At the DFT (r2SCAN) level, Hf3N [R-3m] shows a bulk modulus K of 157 GPa.

As measured, Na2S (Fm-3m) has a bulk modulus of 49.4 GPa (antifluorite). At the optB86b-vdW level, antifluorite disodium sulfide shows a bulk modulus K of 30 GPa.

At the hybrid DFT (HSE06) level, CoRuSrAs2 [I-4m2] shows a bulk modulus K of 88 GPa.

As measured, AuI (P42/ncm) has a bulk modulus of 18.1 GPa (295 K, synchrotron powder XRD in a diamond-anvil cell to 3.3 GPa). According to r2SCAN+rVV10, gold monoiodide [P4_2/ncm] has a bulk modulus K of 18 GPa.

Measurements on CrSi2 (P6222) find a bulk modulus of 172 GPa (single crystal). According to r2SCAN+rVV10, C40 CrSi2 [P6222] has a bulk modulus K of 219 GPa.

According to DFT (r2SCAN), SnLaBa [I4/mmm] has a bulk modulus K of 30 GPa.

According to DFT (r2SCAN), Ba2P [R-3m] has a bulk modulus K of 13 GPa.

According to DFT (r2SCAN), Ba2Sn5Ge [I4mm] has a bulk modulus K of 34 GPa.

At the DFT (r2SCAN) level, W3Pt [Pm-3n] shows a bulk modulus K of 319 GPa.

According to r2SCAN+rVV10, AgSb4Se7 [P-3m1] has a bulk modulus K of 39 GPa.

In experiments on Ca(OH)2 (P-3m1), the bulk modulus is 37.8 GPa (powder, static compression). At the BLYP, Reuss's bound, as under hydrostatic pressure level, portlandite (hydrated lime) shows a bulk modulus K of 14 GPa.

At the DFT (r2SCAN) level, Mn2Rh [Cmcm] shows a bulk modulus K of 135 GPa.

According to DFT (r2SCAN), GaRhNbLi [F-43m] has a bulk modulus K of 165 GPa.

According to r2SCAN+rVV10, MgAs4 [P4_12_12] has a bulk modulus K of 52 GPa.

According to DFT (r2SCAN), calcium selenate [Cmce] has a bulk modulus K of 68 GPa.

According to DFT (PBEsol), In7As2Sb5 [R3m] has a bulk modulus K of 45 GPa.